DFT results

BaMg3La2 (space group P4/mmm), -4.5% uniaxial strain along [110] by PET-OMAD-S (machine-learned potential) -> lowest optical-branch frequency at the BZ center (negative for an imaginary mode) 52.29 cm^-1
In4As3Sb (space group R3m, #160), under biaxial strain of -1.5% in the (0001) plane, other dimensions fixed by PET-OMAD-S (machine-learned potential) -> lowest optical-branch frequency at the BZ center (negative for an imaginary mode) 28.36 cm^-1
Al4NP2Sb (space group P-4m2, #115), -0.8% (110) biaxial strain by DFT (PBEsol) -> lowest optical-branch frequency at the BZ center (negative for an imaginary mode) 55.18 cm^-1
Ca3Cd2Cu2As4 (space group P-3m1, #164), -2.25% (11-20) biaxial strain by GAM -> lowest optical-branch frequency at the BZ center (negative for an imaginary mode) 44.51 cm^-1
Si2S (space group Cmcm, #63), pressurized to 2 GPa by r2SCAN+rVV10 -> lowest optical-branch frequency at the BZ center (negative for an imaginary mode) 74.53 cm^-1
Sn3Ge5 (space group Amm2) by PET-OMat-S (machine-learned potential) -> lowest optical-branch frequency at the BZ center (negative for an imaginary mode) 39.35 cm^-1
Ba2Mg2P2O (space group P63/mmc) by r2SCAN meta-GGA -> lowest optical-branch frequency at the BZ center (negative for an imaginary mode) 49.14 cm^-1, isotropic average of the lattice thermal conductivity tensor at 300 K 4.986 W m-1 K-1, in-plane (⊥ c) lattice thermal conductivity at 300 K 5.370 W m-1 K-1, c-axis κ_lat at 300 K 4.218 W m-1 K-1, orientation-averaged phonon thermal conductivity at 300 K for isotopically pure material 5.049 W m-1 K-1
Ti2Pd2GeSi (space group R3m) by DFT (PBEsol) -> lowest optical-branch frequency at the BZ center (negative for an imaginary mode) 101.4 cm^-1, isotropic average of the lattice thermal conductivity tensor at 300 K 24.13 W m-1 K-1, in-plane (⊥ c) lattice thermal conductivity at 300 K 24.84 W m-1 K-1, c-axis κ_lat at 300 K 22.71 W m-1 K-1, orientation-averaged phonon thermal conductivity at 300 K for isotopically pure material 25.67 W m-1 K-1
RbY2InS4 (space group P-6m2, #187) by PBEsol+SOC -> lowest optical-branch frequency at the BZ center (negative for an imaginary mode) 42.49 cm^-1
Ag2SrSnCl6 (space group R3, #146) by PET-MAD-S 1.6 (machine-learned potential) -> lowest optical-branch frequency at the BZ center (negative for an imaginary mode) 40.52 cm^-1
InAlPAs (space group R3m), +1% biaxial strain in the (0001) plane by DFT (PBEsol) -> lowest optical-branch frequency at the BZ center (negative for an imaginary mode) 60.68 cm^-1, isotropic average of the lattice thermal conductivity tensor at 300 K 30.87 W m-1 K-1, in-plane (⊥ c) lattice thermal conductivity at 300 K 33.45 W m-1 K-1, c-axis κ_lat at 300 K 25.73 W m-1 K-1, orientation-averaged phonon thermal conductivity at 300 K for isotopically pure material 30.97 W m-1 K-1
Hf4NiAl (space group I422) by PET-OMat-S (machine-learned potential) -> lowest optical-branch frequency at the BZ center (negative for an imaginary mode) 27.25 cm^-1
AuZn2Sn (space group P4/mmm) by PET-MAD-S 1.6 (machine-learned potential) -> lowest optical-branch frequency at the BZ center (negative for an imaginary mode) -39.46 cm^-1
Zr2TiSSe5 (space group Cm), at 1 GPa by r2SCAN+D3(BJ) -> lowest optical-branch frequency at the BZ center (negative for an imaginary mode) 61.10 cm^-1
Sb3AlN3P (space group P3m1) by MACE-MPA-0 (machine-learned potential) (remark: doubtful: it relaxed to a cell whose proportions differ from the given one's by over 8%) -> lowest optical-branch frequency at the BZ center (negative for an imaginary mode) 12.69 cm^-1
Mg3SnS4 (space group P4/mmm), +3.6% shear strain between [100] and [001] by HSE06 hybrid DFT -> lowest optical-branch frequency at the BZ center (negative for an imaginary mode) 63.90 cm^-1
Ti2Se (space group P63/mmc, #194) by HISS+SOC -> lowest optical-branch frequency at the BZ center (negative for an imaginary mode) 111.4 cm^-1
Ga3N2As (space group P3m1, #156) by r2SCAN meta-GGA -> lowest optical-branch frequency at the BZ center (negative for an imaginary mode) 70.86 cm^-1
delafossite PdCoO2 (space group R-3m), +0.5% uniaxial strain along [0001] by DFT (PBEsol) -> lowest optical-branch frequency at the BZ center (negative for an imaginary mode) 160.3 cm^-1, 300 K lattice-scattering resistivity in the basal plane 3.003 μΩ-cm, ρc (phonon-limited, 300 K) 371.9 μΩ-cm, electron-phonon coupling strength λ 0.053, electronic MFP λe (T = 300 K) 47.88 nm [measured: PdCoO2 (delafossite 3R, R-3m): resistivity 3.1 μΩ cm (in the basal plane, 295 K, four-wire transport on focused-ion-beam-patterned crystal); unstrained PdCoO2 (R-3m): resistivity 1070 μΩ cm (single crystal, along c, 300 K)]
MgCd3S3Te (space group Pmn21, #31) by HSE06 hybrid DFT -> lowest optical-branch frequency at the BZ center (negative for an imaginary mode) 38.09 cm^-1
wurtzite InSb (space group P63mc), +5.4% shear strain between [1-100] and [0001] by rev-vdW-DF2 -> lowest optical-branch frequency at the BZ center (negative for an imaginary mode) 26.35 cm^-1
Zn2SnGeSb4 (space group I-4, #82) by SevenNet-l3i5 (machine-learned potential) -> lowest optical-branch frequency at the BZ center (negative for an imaginary mode) 34.39 cm^-1
HfTiSe2Te2 (space group P-3m1, #164), +1.5% [11-20] uniaxial strain by r2SCAN+D3(BJ) -> lowest optical-branch frequency at the BZ center (negative for an imaginary mode) 26.00 cm^-1
SrCaAg2Zn2Si4 (space group C222) by HSE06 hybrid DFT -> lowest optical-branch frequency at the BZ center (negative for an imaginary mode) 79.13 cm^-1
Mg2AgAlSe4 (space group I-42m, #121), +2.4% (001) biaxial strain by r2SCAN meta-GGA -> lowest optical-branch frequency at the BZ center (negative for an imaginary mode) 48.37 cm^-1, mean electronic dielectric constant ε∞ 5.059, long-wavelength index of refraction (isotropic average) 2.249, Δn (ne − no) -0.079
alpha-CO (space group P213, #198), pressurized to 1.5 GPa by vdW-DF3-opt2 -> lowest optical-branch frequency at the BZ center (negative for an imaginary mode) 55.57 cm^-1
Mg2GaPN4 (space group Pmn21), +1.6% biaxial strain in the (001) plane, other dimensions held by r2SCAN+D3(BJ) -> lowest optical-branch frequency at the BZ center (negative for an imaginary mode) 155.6 cm^-1, mean electronic dielectric constant ε∞ 4.405, long-wavelength index of refraction (isotropic average) 2.099
HgAl4As4S (space group R3m, #160) by DFT (PBEsol) -> lowest optical-branch frequency at the BZ center (negative for an imaginary mode) 27.48 cm^-1
Hf2RuCu (space group Fm-3m, #225), -0.8% [110] uniaxial strain by PET-OMAD-S (machine-learned potential) -> lowest optical-branch frequency at the BZ center (negative for an imaginary mode) 95.76 cm^-1
BiSbTe3 (space group P2/m, #10), pressurized to 1.5 GPa by optB88-vdW -> lowest optical-branch frequency at the BZ center (negative for an imaginary mode) 34.64 cm^-1
PtCu2Al4 (space group Cmmm, #65) by PET-OMAD-S (machine-learned potential) -> lowest optical-branch frequency at the BZ center (negative for an imaginary mode) 69.74 cm^-1
wurtzite InN (space group P63mc, #186), uniaxially strained by -2.4% along [11-20], zero transverse strain by r2SCAN meta-GGA -> lowest optical-branch frequency at the BZ center (negative for an imaginary mode) 82.61 cm^-1